Computed values

DFT-r2SCAN predicts that CsRbHfF6 [F-43m] has a V/N of 20.5 Å3/atom.
DFT-r2SCAN predicts that beryllium [P63/mmc] (-1.5% biaxial strain in the (10-10) plane) has a V/N of 7.7 Å3/atom. As measured, unstrained Be (P63/mmc) has a volume of 8.11 Å³/atom (diffraction).
r2SCAN+rVV10 gives InAsO4·H2O [P-1] a V/N of 10.7 Å3/atom.
PBE+D3 gives α-CsCl [Pm-3m] a V/N of 36.9 Å3/atom. When it is measured, the volume is 34.84 Å³/atom (diffraction).
DFT-r2SCAN gives Cs5Pb3F11 [Ima2] a V/N of 24.0 Å3/atom.
r2SCAN+rVV10 gives RbAlGe2Te6 [P1] a V/N of 34.9 Å3/atom.
r2SCAN+rVV10 gives Cs3GaCl6 [C2221] a V/N of 32.3 Å3/atom.
MACE-MPA-0 (machine-learned potential) predicts that Heusler LiNi2Sn has a V/N of 13.5 Å3/atom. Measurements on it find a volume of 13.25 Å³/atom (diffraction).